At the DFT-PBEsol level, wurtzite ZnS (P63mc) (at 7.5 GPa) shows a bulk modulus of 111 GPa. Measurements on ZnS (P63mc) at ambient pressure find a bulk modulus of 76 GPa (single crystal).
According to DFT-PBEsol, Rb4ClF3 (No. 221) has a bulk modulus of 23 GPa.
At the DFT-PBEsol level, zircon-type ZrSiO4 (P = 10 GPa) shows a bulk modulus of 269 GPa. Experimentally, ZrSiO4 (zircon, I41/amd) has a bulk modulus of 227 GPa (single crystal, 298 K, assumed K' of 6.5; data considered anomalous, high-pressure X-ray diffraction).
According to DFT (r2SCAN), Zn2PbO4 (No. 74) has a bulk modulus of 146 GPa.
At the DFT-PBEsol level, ordered Sr0.75Ca0.25F2 (No. 221) shows a bulk modulus of 76 GPa.
According to rigid-ion Morse (force field), m-ZrO2 has a bulk modulus of 196 GPa. When it is measured, the bulk modulus is 159 GPa (powder, 298 K, synchrotron X-ray diffraction under hydrostatic pressure).
At the PBE+D3(BJ) level, brucite MgH2O2 (P-3m1) (at 6 GPa) shows a bulk modulus of 91 GPa. When MgH2O2 (brucite, P-3m1) at ambient pressure is measured, the bulk modulus is 40 GPa (298 K).
According to PET-OMAD-S (machine-learned potential), baddeleyite TiO2 has a bulk modulus of 199 GPa. Experimentally, it has a bulk modulus of 290 GPa (powder, high-pressure X-ray diffraction).
At the DFT (r2SCAN) level, AlCu2Ti (No. 99) shows a bulk modulus of 139 GPa.
According to DFT-PBEsol, body-centered cubic Rb has a bulk modulus of 3 GPa. In experiments on Rb (Im-3m), the bulk modulus is 2.66 GPa (298 K, isothermal).
At the DFT-PBEsol level, ordered In0.5Al0.5N (No. 156) shows a bulk modulus of 162 GPa.
According to PET-OMAD-S (machine-learned potential), Heusler AlPd2Hf (No. 225) (P = 4 GPa) has a bulk modulus of 176 GPa.
At the r2SCAN+rVV10 level, HgBaO2 (No. 194) shows a bulk modulus of 55 GPa.
At the PET-OMat-S (machine-learned potential) level, InBP2 (P-4m2) shows a bulk modulus of 93 GPa.
According to DFT (r2SCAN), Mg2EuAs2 (No. 164) has a bulk modulus of 53 GPa.
According to PET-OMat-S (machine-learned potential), AlMo3 (No. 71) has a bulk modulus of 204 GPa.
At the DFT (r2SCAN) level, Nb2W3 (No. 166) shows a bulk modulus of 256 GPa.
According to PET-OMAD-S (machine-learned potential), stishovite (SiO2) (No. 136) has a bulk modulus of 281 GPa. In the lab, SiO2 (P42/mnm) shows a bulk modulus of 302 GPa (stishovite (rutile type), single crystal, isothermal, pressure derivative 2.60).
At the PET-OMat-S (machine-learned potential) level, NbW2CrAsP (P4mm) (1 + 1 superlattice) shows a bulk modulus of 187 GPa.
At the DFT-PBE level, Be3FeTi3Si2 (No. 189) shows a bulk modulus of 144 GPa.
At the r2SCAN+rVV10 level, AgLiPo (No. 216) shows a bulk modulus of 38 GPa.
According to DFT-PBEsol, VFe2Ga (Fm-3m) has a bulk modulus of 248 GPa.
According to DFT-PBEsol, zinc-blende GaP has a bulk modulus of 85 GPa. As measured, it has a bulk modulus of 87.4 GPa (zincblende, EXAFS).
At the DFT (r2SCAN) level, DyOs3B2 (P6/mmm) shows a bulk modulus of 275 GPa.
According to DFT (r2SCAN), Mo2LuNaO8 (No. 82) has a bulk modulus of 91 GPa.
At the DFT-PBEsol level, cubic SrF2 (Fm-3m) shows a bulk modulus of 73 GPa. Experiment gives it a bulk modulus of 70.09 GPa (fluorite, 298 K, isothermal, ultrasonic pulse).
According to DFT (r2SCAN), B2 CuSc has a bulk modulus of 96 GPa.
According to DFT-PBEsol, PtCuIrRu (No. 99) has a bulk modulus of 280 GPa.
At the PET-OMat-S (machine-learned potential) level, ordered Mo3Si0.5Ge0.5 (No. 210) ((2+2) SL) shows a bulk modulus of 234 GPa.
According to PET-OMAD-S (machine-learned potential), ordered Cs0.5Rb0.5Ag2I3 (No. 38) has a bulk modulus of 10 GPa.
According to DFT-PBEsol, TiSiC2 (No. 115) has a bulk modulus of 190 GPa.
According to GFN1-xTB (tight binding), B2NP (P3m1) has a bulk modulus of 218 GPa.